Simulation summary

Crystal	Space group	Theory	Remark	Result	experiment
B4AsP3	P-43m	r2SCAN meta-GGA	-	mean linear thermal expansivity at 300 K 3.240 10⁻⁶/K; mean Gruneisen parameter ⟨γ⟩ (300 K) 0.766; C_p at 300 K 121.36 J/(mol K); S at 298.15 K 87.20 J/(mol K)	-
α-cristobalite-like CO2	-	PET-OMAD-S (machine-learned potential)	-	mean linear thermal expansivity at 300 K 7.007 10⁻⁶/K; mean Gruneisen parameter ⟨γ⟩ (300 K) 1.078; C_p at 300 K 35.25 J/(mol K); S at 298.15 K 23.400 J/(mol K)	-
half-Heusler ScPtSb	-	GGA-PBEsol	-	mean linear thermal expansivity at 300 K 8.595 10⁻⁶/K; mean Gruneisen parameter ⟨γ⟩ (300 K) 1.738; C_p at 300 K 71.67 J/(mol K); S at 298.15 K 103.20 J/(mol K)	-
NiRhSi4	P4/mmm	GGA-PBEsol	-	mean linear thermal expansivity at 300 K 8.265 10⁻⁶/K; mean Gruneisen parameter ⟨γ⟩ (300 K) 1.647; C_p at 300 K 131.94 J/(mol K); S at 298.15 K 136.20 J/(mol K)	-
ordered Al0.75Ga0.25N	Cm	GGA-PBEsol	-	mean linear thermal expansivity at 300 K 3.091 10⁻⁶/K; mean Gruneisen parameter ⟨γ⟩ (300 K) 0.747; C_p at 300 K 31.92 J/(mol K); S at 298.15 K 23.92 J/(mol K)	-
stishovite (SiO2)	P42/mnm	PET-OMAD-S (machine-learned potential)	-	mean linear thermal expansivity at 300 K 4.557 10⁻⁶/K; mean Gruneisen parameter ⟨γ⟩ (300 K) 1.260; C_p at 300 K 42.78 J/(mol K); S at 298.15 K 25.239 J/(mol K)	linear thermal expansion coefficient 8 10⁻⁶/K (stishovite, along a, 291 to 773 K), Grüneisen parameter 1.13 (stishovite, 298 K, ultrasonic pulse), heat capacity 43.23 J/(mol K) (stishovite, 298 K), standard entropy 6.13 cal/(mol K) (stishovite, 298 K)
PdPtS2	I4122	GGA-PBEsol	-	mean linear thermal expansivity at 300 K 3.455 10⁻⁶/K; mean Gruneisen parameter ⟨γ⟩ (300 K) 0.636; C_p at 300 K 87.00 J/(mol K); S at 298.15 K 112.44 J/(mol K)	-
A15 V3Au	-	PET-OMAD-S (machine-learned potential)	-	mean linear thermal expansivity at 300 K 8.527 10⁻⁶/K; mean Gruneisen parameter ⟨γ⟩ (300 K) 1.789; C_p at 300 K 94.60 J/(mol K); S at 298.15 K 123.72 J/(mol K)	-
Mg2SnGeAs4	I-4	PET-OMAD-S (machine-learned potential)	-	mean linear thermal expansivity at 300 K 4.893 10⁻⁶/K; mean Gruneisen parameter ⟨γ⟩ (300 K) 0.513; C_p at 300 K 186.40 J/(mol K); S at 298.15 K 279.60 J/(mol K)	-
LuBiV2O8	I-4m2	PET-OMAD-S (machine-learned potential)	-	mean linear thermal expansivity at 300 K 13.61 10⁻⁶/K; α_⊥c(300 K) 14.83 10⁻⁶/K; CTE ∥ c at 300 K 11.17 10⁻⁶/K; mean Gruneisen parameter ⟨γ⟩ (300 K) 2.070; C_p at 300 K 238.2 J/(mol K); S at 298.15 K 280.7 J/(mol K)	-
B2 RuAl	Pm-3m	r2SCAN meta-GGA	-	mean linear thermal expansivity at 300 K 7.606 10⁻⁶/K; mean Gruneisen parameter ⟨γ⟩ (300 K) 1.803; C_p at 300 K 45.76 J/(mol K); S at 298.15 K 50.40 J/(mol K)	-
InNbO4	C2/m	r2SCAN meta-GGA	-	mean linear thermal expansivity at 300 K 2.360 10⁻⁶/K; mean Gruneisen parameter ⟨γ⟩ (300 K) 0.529; C_p at 300 K 114.66 J/(mol K); S at 298.15 K 121.50 J/(mol K)	-
bcc Sr	-	PET-OMAD-S (machine-learned potential)	-	mean linear thermal expansivity at 300 K 31.81 10⁻⁶/K; mean Gruneisen parameter ⟨γ⟩ (300 K) 1.381; C_p at 300 K 25.64 J/(mol K); S at 298.15 K 52.87 J/(mol K)	Sr (Fm-3m): linear thermal expansion coefficient 22.5 10⁻⁶/K (298 K), Grüneisen parameter 1, heat capacity 25.4 J/(mol K); Sr (fcc, Fm-3m): standard entropy 12.5 cal/(mol K)
L12 Pd3Sn	Pm-3m	PET-OMAD-S (machine-learned potential)	-	mean linear thermal expansivity at 300 K 12.90 10⁻⁶/K; mean Gruneisen parameter ⟨γ⟩ (300 K) 2.476; C_p at 300 K 99.00 J/(mol K); S at 298.15 K 152.36 J/(mol K)	linear thermal expansion coefficient 12.8 10⁻⁶/K (293 K)
Si7C5	P31m	r2SCAN meta-GGA	-	mean linear thermal expansivity at 300 K 2.599 10⁻⁶/K; mean Gruneisen parameter ⟨γ⟩ (300 K) 0.692; C_p at 300 K 180.0 J/(mol K); S at 298.15 K 122.5 J/(mol K)	-
CaInPd2	P4/mmm	GGA-PBEsol	-	mean linear thermal expansivity at 300 K 18.84 10⁻⁶/K; mean Gruneisen parameter ⟨γ⟩ (300 K) 2.482; C_p at 300 K 101.44 J/(mol K); S at 298.15 K 167.16 J/(mol K)	-
CdCN2	C2/m	r2SCAN meta-GGA	-	mean linear thermal expansivity at 300 K 9.610 10⁻⁶/K; mean Gruneisen parameter ⟨γ⟩ (300 K) 1.220; C_p at 300 K 70.00 J/(mol K); S at 298.15 K 83.20 J/(mol K)	-
ordered Al0.5Ga0.5N	Cm	GGA-PBEsol	-	mean linear thermal expansivity at 300 K 3.283 10⁻⁶/K; mean Gruneisen parameter ⟨γ⟩ (300 K) 0.766; C_p at 300 K 33.18 J/(mol K); S at 298.15 K 26.96 J/(mol K)	-
CaCN2	C2/m	GGA-PBEsol	-	mean linear thermal expansivity at 300 K 9.350 10⁻⁶/K; mean Gruneisen parameter ⟨γ⟩ (300 K) 0.981; C_p at 300 K 68.96 J/(mol K); S at 298.15 K 70.92 J/(mol K)	CaCN2 (F5_1, R-3m): heat capacity 83.2 J/(mol K) (298 K), standard entropy 81.6 J/(mol K) (298 K)
LiAsF6	R-3	GGA-PBEsol	doubtful	mean linear thermal expansivity at 300 K 60.12 10⁻⁶/K; α_⊥c(300 K) 77.28 10⁻⁶/K; CTE ∥ c at 300 K 25.82 10⁻⁶/K; mean Gruneisen parameter ⟨γ⟩ (300 K) 1.013; C_p at 300 K 166.40 J/(mol K); S at 298.15 K 183.44 J/(mol K)	heat capacity 162.5 J/(mol K) (298.15 K, adiabatic calorimetry), standard entropy 173.4 J/(mol K) (298.15 K, adiabatic calorimetry)
Cs2SiH6	Fm-3m	r2SCAN meta-GGA	doubtful	mean linear thermal expansivity at 300 K 32.61 10⁻⁶/K; mean Gruneisen parameter ⟨γ⟩ (300 K) 1.548; C_p at 300 K 109.89 J/(mol K); S at 298.15 K 157.68 J/(mol K)	-
MgSnP2	I-42d	PET-OMAD-S (machine-learned potential)	-	mean linear thermal expansivity at 300 K 3.896 10⁻⁶/K; mean Gruneisen parameter ⟨γ⟩ (300 K) 0.460; C_p at 300 K 88.92 J/(mol K); S at 298.15 K 114.92 J/(mol K)	-
CaSn3Se4	Pm-3m	PET-OMAD-S (machine-learned potential)	-	mean linear thermal expansivity at 300 K 18.68 10⁻⁶/K; mean Gruneisen parameter ⟨γ⟩ (300 K) 1.905; C_p at 300 K 201.28 J/(mol K); S at 298.15 K 360.08 J/(mol K)	-
ZnInGaTe4	I-4	PET-OMAD-S (machine-learned potential)	-	mean linear thermal expansivity at 300 K 10.27 10⁻⁶/K; mean Gruneisen parameter ⟨γ⟩ (300 K) 0.798; C_p at 300 K 170.31 J/(mol K); S at 298.15 K 306.32 J/(mol K)	-
CaMgCdSb2	Cm	GGA-PBEsol	-	mean linear thermal expansivity at 300 K 14.34 10⁻⁶/K; mean Gruneisen parameter ⟨γ⟩ (300 K) 1.313; C_p at 300 K 122.05 J/(mol K); S at 298.15 K 203.30 J/(mol K)	-
Y2TiAl9	P-3m1	r2SCAN meta-GGA	-	mean linear thermal expansivity at 300 K 12.65 10⁻⁶/K; mean Gruneisen parameter ⟨γ⟩ (300 K) 1.609; C_p at 300 K 276.6 J/(mol K); S at 298.15 K 301.1 J/(mol K)	-
MoNb	Fd-3m	GGA-PBEsol	-	mean linear thermal expansivity at 300 K 5.569 10⁻⁶/K; mean Gruneisen parameter ⟨γ⟩ (300 K) 1.621; C_p at 300 K 47.66 J/(mol K); S at 298.15 K 58.32 J/(mol K)	-
SrMg2As2	C2/m	PET-OMAD-S (machine-learned potential)	-	mean linear thermal expansivity at 300 K 15.83 10⁻⁶/K; mean Gruneisen parameter ⟨γ⟩ (300 K) 1.429; C_p at 300 K 119.40 J/(mol K); S at 298.15 K 165.15 J/(mol K)	-
VS	P-6m2	GGA-PBEsol	-	mean linear thermal expansivity at 300 K 8.101 10⁻⁶/K; mean Gruneisen parameter ⟨γ⟩ (300 K) 1.624; C_p at 300 K 43.04 J/(mol K); S at 298.15 K 38.62 J/(mol K)	VS (B8, P63/mmc): standard entropy 60.7 J/(mol K) (298 K)
GaB3P4	Cm	r2SCAN meta-GGA	-	mean linear thermal expansivity at 300 K 3.509 10⁻⁶/K; mean Gruneisen parameter ⟨γ⟩ (300 K) 0.697; C_p at 300 K 136.88 J/(mol K); S at 298.15 K 111.84 J/(mol K)	-
KTlBr2	P4/mmm	r2SCAN meta-GGA	-	mean linear thermal expansivity at 300 K 34.45 10⁻⁶/K; mean Gruneisen parameter ⟨γ⟩ (300 K) 1.640; C_p at 300 K 103.64 J/(mol K); S at 298.15 K 218.76 J/(mol K)	-
rhombohedral GeSe	R3m	PET-OMAD-S (machine-learned potential)	-	mean linear thermal expansivity at 300 K 25.46 10⁻⁶/K; mean Gruneisen parameter ⟨γ⟩ (300 K) 1.493; C_p at 300 K 50.06 J/(mol K); S at 298.15 K 81.52 J/(mol K)	GeSe (Pnma): heat capacity 49.9 J/(mol K) (298 K), standard entropy 78.241 J/(mol K) (298 K)